When VPt2 (Immm) is measured, the volume is 14.39 Å³/atom (diffraction). We ran r²SCAN on MoPt2-type VPt2 and found that its mean atomic volume is 14.6 Å³ per atom.